Simulation summary

Formula, Space group, Method, Result, lab value
NpSe, "Fm-3m, #225", LDA, density of electronic states g(E) within roughly 0.2 eV on either side of the Fermi level 3.911 states/eV per atom; Fermi-surface average of v_F 0.925 10⁵ m/s; electron spin polarization in an energy window around E_F 82.67 %; largest single-site spin moment (m_max) 3.755 μ_B, ordered moment = 1.3 μB (for Np)
Sn2AuNi2, "P3m1, #156", r²SCAN, density of electronic states g(E) within roughly 0.2 eV on either side of the Fermi level 0.378 states/eV per atom, -
CoGeSi, P63/mmc, WC, density of electronic states g(E) within roughly 0.2 eV on either side of the Fermi level 0.582 states/eV per atom, -
Ti4Cu3, I4/mmm, PBEsol, density of electronic states g(E) within roughly 0.2 eV on either side of the Fermi level 0.617 states/eV per atom, -